DFT results

crystal, symmetry, functional, remark, result, experiment
ZnSe (zinc selenide), -, r²SCAN+rVV10, -, calculated density 5.34 g/cm^3; cohesive energy of the solid 3.02 eV/atom, "density 5.266 g/cm³ (cubic, 300 K), cohesive energy 2.58 eV per atom"
TaOI3 (tantalum oxytriiodide), C2/m, r²SCAN+D3(BJ), -, calculated density 6.110 g/cm^3; avg. NN distance r_NN 2.419 Å; unit-cell parameter a 14.73 Å; unit-cell edge length b 3.869 Å; unit cell dimension c 12.73 Å; angle between the a and c axes of the conventional cell 120.0 °, -
Pd3S2, R32, r2SCAN, -, calculated density 7.41 g/cm^3; decomposition energy ΔE_d (compound minus competing phases) 114 meV/atom; cohesive energy of the solid 3.92 eV/atom; electronic DOS g(E_F) 0.36 per eV per atom, -
LuYCu2O4, P-3m1, r2SCAN, -, calculated density 6.34 g/cm^3; decomposition energy ΔE_d (compound minus competing phases) 30 meV/atom; cohesive energy of the solid 6.03 eV/atom, -
CsW2(NO2)F14, P-1, r²SCAN+rVV10, -, calculated density 4.73 g/cm^3; decomposition energy ΔE_d (compound minus competing phases) -5 meV/atom, -
CuAuSe, Pnma, r²SCAN+rVV10, -, calculated density 9.91 g/cm^3; decomposition energy ΔE_d (compound minus competing phases) 75 meV/atom; cohesive energy of the solid 3.60 eV/atom; electronic DOS g(E_F) 0.03 per eV per atom, -
a-Sb0.08Se0.92, -, r²SCAN+rVV10, -, mass density (ρ) 4.383 g/cm^3; tensile modulus 12.080 GPa; bond length averaged over all bonds 2.426 Å, -
Ag4Cu5O10, P-1, r2SCAN, -, calculated density 6.51 g/cm^3; decomposition energy ΔE_d (compound minus competing phases) 45 meV/atom; cohesive energy of the solid 3.59 eV/atom; electronic DOS g(E_F) 0.37 per eV per atom, -
LaY2Mg2, I4/mmm, r2SCAN, -, calculated density 3.97 g/cm^3; decomposition energy ΔE_d (compound minus competing phases) 19 meV/atom; cohesive energy of the solid 3.20 eV/atom; electronic DOS g(E_F) 0.99 per eV per atom, -
Mo3Re2C4, R3m, r2SCAN, -, calculated density 12.14 g/cm^3; decomposition energy ΔE_d (compound minus competing phases) 58 meV/atom; cohesive energy of the solid 7.01 eV/atom; electronic DOS g(E_F) 0.37 per eV per atom, -
Cs2HfCl6, Fm-3m, r2SCAN, -, calculated density 3.780 g/cm^3; avg. NN distance r_NN 2.737 Å; unit-cell parameter a 10.49 Å; average distance between Cs and its 12 nearest neighbours 3.712 Å, "density 3.9 g/cm³ (single crystal), a = 10.299 Å (12 K, powder X-ray diffraction)"
a-Al0.54B0.26Si0.2O1.6, -, r²SCAN+rVV10, a learned potential made the glass, mass density (ρ) 2.59 g/cm^3, -
Na3Pt4Ga7, Immm, r2SCAN, -, calculated density 8.76 g/cm^3; decomposition energy ΔE_d (compound minus competing phases) 35 meV/atom; cohesive energy of the solid 3.80 eV/atom; electronic DOS g(E_F) 0.29 per eV per atom, -
Ta2S5, C2/m, r2SCAN, -, calculated density 4.127 g/cm^3; avg. NN distance r_NN 2.291 Å; unit-cell parameter a 9.733 Å; unit-cell edge length b 8.308 Å; unit cell dimension c 6.579 Å; angle between the a and c axes of the conventional cell 127.8 °, -
BiAlRuTe5, Pmn21, r²SCAN+rVV10, -, calculated density 6.71 g/cm^3; decomposition energy ΔE_d (compound minus competing phases) 53 meV/atom; cohesive energy of the solid 3.54 eV/atom; electronic DOS g(E_F) 0.06 per eV per atom, -
Al2TeS5, P3m1, r²SCAN+rVV10, -, calculated density 3.29 g/cm^3; decomposition energy ΔE_d (compound minus competing phases) 73 meV/atom; cohesive energy of the solid 3.89 eV/atom, -
Li4Sn3O8, R-3m, r2SCAN, -, calculated density 5.27 g/cm^3; cohesive energy of the solid 4.48 eV/atom, -
Ta3NbSi2, Cmmm, r2SCAN, -, calculated density 11.91 g/cm^3; decomposition energy ΔE_d (compound minus competing phases) 14 meV/atom; cohesive energy of the solid 7.22 eV/atom; electronic DOS g(E_F) 0.50 per eV per atom, -
La2BiTe3, P-4m2, r²SCAN+rVV10, -, calculated density 7.47 g/cm^3; decomposition energy ΔE_d (compound minus competing phases) 18 meV/atom; cohesive energy of the solid 4.61 eV/atom; electronic DOS g(E_F) 0.16 per eV per atom, -
LaAlO3, Cmcm, r2SCAN, -, calculated density 5.21 g/cm^3; decomposition energy ΔE_d (compound minus competing phases) 222 meV/atom; cohesive energy of the solid 6.60 eV/atom, "LaAlO3 (pseudocubic perovskite, R-3c): density 6.51 g/cm³ (single crystal, 298 K)"
FeBe3, P3m1, r2SCAN, -, calculated density 4.05 g/cm^3; decomposition energy ΔE_d (compound minus competing phases) 33 meV/atom; cohesive energy of the solid 4.16 eV/atom; electronic DOS g(E_F) 0.43 per eV per atom, -
Sc3TiN4, R-3m, r2SCAN, -, calculated density 4.58 g/cm^3; decomposition energy ΔE_d (compound minus competing phases) 3 meV/atom; cohesive energy of the solid 6.61 eV/atom; electronic DOS g(E_F) 0.17 per eV per atom, -
C2H3CuClN, P21/m, r²SCAN+D3(BJ), -, calculated density 2.395 g/cm^3; avg. NN distance r_NN 1.343 Å; unit-cell parameter a 3.560 Å; unit-cell edge length b 6.197 Å; unit cell dimension c 8.810 Å; angle between the a and c axes of the conventional cell 92.43 °, -
Sm2Ru3Ga5, Ibam, r2SCAN, -, calculated density 8.75 g/cm^3; decomposition energy ΔE_d (compound minus competing phases) 14 meV/atom; electronic DOS g(E_F) 0.56 per eV per atom, -